Simulation summary

compound	space group	case	expt.	method	remark	result
Ga6NP5	No. 21	neutral copper interstitial, calculated in a cell of 24 atoms	-	MS0	-	theoretical width of the largest electronic gap close to EF 0.788 eV; theoretical energy gap between occupied and unoccupied states 0.000 eV
In2GaAl3Sb6	Pmm2	neutral Ga-on-In antisite, 48-atom cell	-	DFT-PBEsol	-	theoretical width of the largest electronic gap close to EF 0.405 eV; theoretical energy gap between occupied and unoccupied states 0.405 eV
LuScHfO5	Cmc21	neutral O vacancy (site 1 of 5), 32-atom cell	-	HISS+SOC	-	theoretical width of the largest electronic gap close to EF 4.204 eV; theoretical energy gap between occupied and unoccupied states 2.464 eV
NbHfAlO6	No. 102	-	-	DFT (LDA)	-	theoretical width of the largest electronic gap close to EF 2.288 eV; theoretical energy gap between occupied and unoccupied states 2.288 eV
Ba3MoO6	R-3	-	-	DD-r2SCANH	-	theoretical width of the largest electronic gap close to EF 4.719 eV; theoretical energy gap between occupied and unoccupied states 4.719 eV
bridgmanite (magnesium metasilicate)	No. 62	hydrogen-for-oxygen substitution (4-fold site), 1-in-24 replacement	undoped MgSiO3 (enstatite, Pbca): band gap 8.8 eV (300 K, normal-incidence specular reflectance)	DFT-HSE06	-	theoretical width of the largest electronic gap close to EF 5.010 eV; theoretical energy gap between occupied and unoccupied states 1.733 eV; net μ_spin per cell 1 Bohr magnetons; maximum local spin moment 0.117 Bohr magnetons
AlGa6PAs6	No. 160	-	-	DFT-HSE06	-	theoretical width of the largest electronic gap close to EF 1.622 eV; theoretical energy gap between occupied and unoccupied states 1.622 eV
Al3InP3Sb	No. 25	germanium-for-indium substitution, 1-in-4 replacement	-	DFT-r2SCAN	-	theoretical width of the largest electronic gap close to EF 0.706 eV; theoretical energy gap between occupied and unoccupied states 0.000 eV
strontium iodide	No. 166	-	-	DD-PBE0	-	theoretical width of the largest electronic gap close to EF 5.922 eV; theoretical energy gap between occupied and unoccupied states 5.922 eV
AgAlSe2	R-3m	-	AgAlSe2 (chalcopyrite, I-42d): band gap 2.55 eV	DD-PBE0	-	theoretical width of the largest electronic gap close to EF 1.633 eV; theoretical energy gap between occupied and unoccupied states 1.633 eV
ordered PtS0.5Se1.5	-	neutral antisite platinum on the selenium sublattice (site 1 of 2) in a sheet, calculated in a cell of 24 atoms	-	TM	-	theoretical width of the largest electronic gap close to EF 1.395 eV; theoretical energy gap between occupied and unoccupied states 1.395 eV
Pt2SnHfSe8	No. 10	rhodium-for-platinum substitution (site 2 of 2), 1-in-4 replacement	-	rMS-RPBEl	-	theoretical width of the largest electronic gap close to EF 0.347 eV; theoretical energy gap between occupied and unoccupied states 0.000 eV
CuBS2	I-42d	Na substituting for Cu, 1 in 10	CuBS2 (I-42d): optical gap 3.61 eV (at an unstated temperature, by diffuse reflectance, on a powder)	N12	-	theoretical width of the largest electronic gap close to EF 2.055 eV; theoretical energy gap between occupied and unoccupied states 2.055 eV
Cd5Mg2Se2Te5	No. 8	neutral antisite selenium on the cadmium sublattice (site 4 of 5), calculated in a cell of 42 atoms	-	DFT-HSE06	-	theoretical width of the largest electronic gap close to EF 1.390 eV; theoretical energy gap between occupied and unoccupied states 1.390 eV
FeLa2LiO6	No. 148	silicon-for-iron substitution, 1-in-4 replacement	-	DFT-r2SCAN	not the ground state	theoretical width of the largest electronic gap close to EF 1.261 eV; theoretical energy gap between occupied and unoccupied states 0.000 eV
monazite-type BiPO4	P21/c	Ge substituting for P, 1 in 4	undoped BiPO4 (P21/c): band gap 3.87 eV (powder, diffuse reflectance)	DD-RSH-CAM	-	theoretical width of the largest electronic gap close to EF 4.078 eV; theoretical energy gap between occupied and unoccupied states 1.400 eV; net μ_spin per cell 1 Bohr magnetons; maximum local spin moment 0.508 Bohr magnetons
lithium triniobate	No. 11	cadmium-for-lithium substitution, 1-in-4 replacement	undoped LiNb3O8 (P21/c): band gap 3.76 eV (powder, diffuse reflectance)	DFT-HSE06	-	theoretical width of the largest electronic gap close to EF 3.931 eV; theoretical energy gap between occupied and unoccupied states 0.000 eV
Al3Ga2Sc3N8	No. 156	-	-	DFT-HSE06	-	theoretical width of the largest electronic gap close to EF 3.838 eV; theoretical energy gap between occupied and unoccupied states 3.838 eV
CoAsO4	No. 74	germanium-for-arsenic substitution, 1-in-4 replacement	-	DFT-HSE06	-	theoretical width of the largest electronic gap close to EF 3.023 eV; theoretical energy gap between occupied and unoccupied states 0.000 eV; net μ_spin per cell 1 Bohr magnetons; maximum local spin moment 0.126 Bohr magnetons
TiZrHfS6	-	chlorine-for-sulfur substitution (next to 2 Hf and 1 Zr) in a sheet, 8.33% Cl substitution	-	DFT (LDA)	-	theoretical width of the largest electronic gap close to EF 0.888 eV; theoretical energy gap between occupied and unoccupied states 0.000 eV
AlGaIn2P4	No. 6	sulfur-for-phosphorus substitution (site 3 of 8), 1-in-16 replacement	undoped Al0.25Ga0.25In0.5P (alloy, F-43m): band gap 2.25 eV (disordered alloy, at direct-indirect crossover composition)	DFT-HSE06	-	theoretical width of the largest electronic gap close to EF 1.377 eV; theoretical energy gap between occupied and unoccupied states 0.000 eV
Pb3O4	P42/mbc	Al substituting for Pb (6-fold site), 1 in 12	undoped Pb3O4 (red lead, P42/mbc): band gap 2.25 eV	DFT-HSE06	-	theoretical width of the largest electronic gap close to EF 1.927 eV; theoretical energy gap between occupied and unoccupied states 0.000 eV
ZrGe2O6	No. 15	-	-	DFT-HSE06	-	theoretical width of the largest electronic gap close to EF 6.092 eV; theoretical energy gap between occupied and unoccupied states 6.092 eV
Cs2MnF5	P4/mmm	Co substituting for Mn, 1 in 4	-	DFT-r2SCAN	not the ground state; doubtful: the moment doesn't fit the electron count, so bands are partly filled on this k-mesh	theoretical width of the largest electronic gap close to EF 0.818 eV; theoretical energy gap between occupied and unoccupied states 0.000 eV
half-Heusler TiPtGe	F-43m	Li substituting for Pt, 1 in 8	-	TASK	-	theoretical width of the largest electronic gap close to EF 0.729 eV; theoretical energy gap between occupied and unoccupied states 0.000 eV
tungsten trioxide	No. 113	iron-for-tungsten substitution, 1-in-8 replacement	undoped WO3 (phase not stated): band gap 2.7 eV (indirect, approximate)	DD-r2SCANH	doubtful	theoretical width of the largest electronic gap close to EF 1.536 eV
Cu2BaGeS4	No. 152	-	band gap 2.47 eV (powder)	DFT (LDA)	-	theoretical width of the largest electronic gap close to EF 1.265 eV; theoretical energy gap between occupied and unoccupied states 1.265 eV
Sn2Zr2S7Se	No. 6	-	-	HSE06+D3(BJ)	-	theoretical width of the largest electronic gap close to EF 0.728 eV; theoretical energy gap between occupied and unoccupied states 0.728 eV
In3P2As	C2	neutral P vacancy (site 1 of 3), 36-atom cell	-	DFT-HSE06	-	theoretical width of the largest electronic gap close to EF 0.601 eV
wurtzite-stannite CdCu2SiSe4	-	gold-for-cadmium substitution, 1-in-4 replacement	-	DFT-HSE06	-	theoretical width of the largest electronic gap close to EF 1.523 eV; theoretical energy gap between occupied and unoccupied states 0.000 eV
HgCd3S3Te	No. 25	-	-	DFT-HSE06	-	theoretical width of the largest electronic gap close to EF 0.954 eV; theoretical energy gap between occupied and unoccupied states 0.954 eV
chalcopyrite-type zinc tin antimonide	-	-	band gap 0.4 eV	DFT-HSE06	-	theoretical width of the largest electronic gap close to EF 0.486 eV; theoretical energy gap between occupied and unoccupied states 0.486 eV